The first ionization energy of the Nb atom is 6.76 eV.

Ta has a first ionization energy of 7.55 eV.

The measured first ionization energy of B is 8.30 eV.

Tables give the first ionization energy of Bi as 7.29 eV.